Formula; Space group; Case; Functional; Remark; Result; lab value
Co2Ag2In3Sb3; P3m1, No. 156; under uniaxial strain of -1.2% in the [1-100] direction; PBEsol+DMFT; -; γ 15.19 mJ/(mol K²); -
NdNi2P2; I4/mmm; -; r2SCAN; -; "distance to the convex hull 0.0 meV atom⁻¹; DOS at EF 0.34 per eV per atom; bare linear specific-heat coefficient γb 4.00 mJ/(mol K²); D_calc 7.28 g cm⁻³"; -
MgSc2Fe; P4/mmm; -; PBEsol+DMFT; -; γ 5.064 mJ/(mol K²); -
rutile VO2; P42/mnm; -; PBEsol+DMFT; -; γ 21.108 mJ/(mol K²); -
NiFe2W; P4/mmm, No. 123; under biaxial strain of +1.6% in the (001) plane, other dimensions fixed; PBEsol+DMFT; -; γ 17.456 mJ/(mol K²); -
CuV2O6; P-1; -; harmonic phonons (r2SCAN+U+rVV10, with PBEsol+U's Born charges); -; "ratio of upper to lower edge of the lowest phonon band gap (r2SCAN+U, 1 if no gap) 1; r2SCAN+U ZPE 75.4 meV atom⁻¹; r2SCAN+U vibrational entropy S_vib at 298 K 158.4 J/(mol K); phonon heat capacity at 298 K in the harmonic approximation (r2SCAN+U) 162.0 J/(mol K)"; heat capacity 175.1 J/(mol K) (powder, 320 K, DSC)
YFeAl; Imma; -; r2SCAN; -; "distance to the convex hull 50 meV atom⁻¹; cohesion energy 4.40 eV/atom; DOS at EF 0.55 per eV per atom; bare linear specific-heat coefficient γb 3.87 mJ/(mol K²); D_calc 5.09 g cm⁻³"; -
Fe2MnScC; P4/mmm, No. 123; -; r2SCAN; -; "distance to the convex hull 219 meV atom⁻¹; cohesion energy 4.88 eV/atom; DOS at EF 0.59 per eV per atom; bare linear specific-heat coefficient γb 6.95 mJ/(mol K²); D_calc 5.83 g cm⁻³"; -
melt-quenched amorphous Ge6As6Sb13Se75; -; -; r2SCAN+rVV10; a learned potential made the glass; "vibrational entropy at 300 K 5.26 k_B per atom; zero-point energy (ZPE) 24.4 meV atom⁻¹"; -
CoLaC2; P41, No. 76; -; PBEsol+DMFT; -; γ 2.612 mJ/(mol K²); -
RuCoZrSc; F-43m, No. 216; -; r2SCAN; -; "distance to the convex hull 11 meV atom⁻¹; cohesion energy 5.71 eV/atom; DOS at EF 0.32 per eV per atom; bare linear specific-heat coefficient γb 3.00 mJ/(mol K²); D_calc 7.48 g cm⁻³"; -
PrPdP; P63/mmc; -; r2SCAN; -; "distance to the convex hull 0.0 meV atom⁻¹; DOS at EF 0.29 per eV per atom; bare linear specific-heat coefficient γb 2.04 mJ/(mol K²); D_calc 7.48 g cm⁻³"; -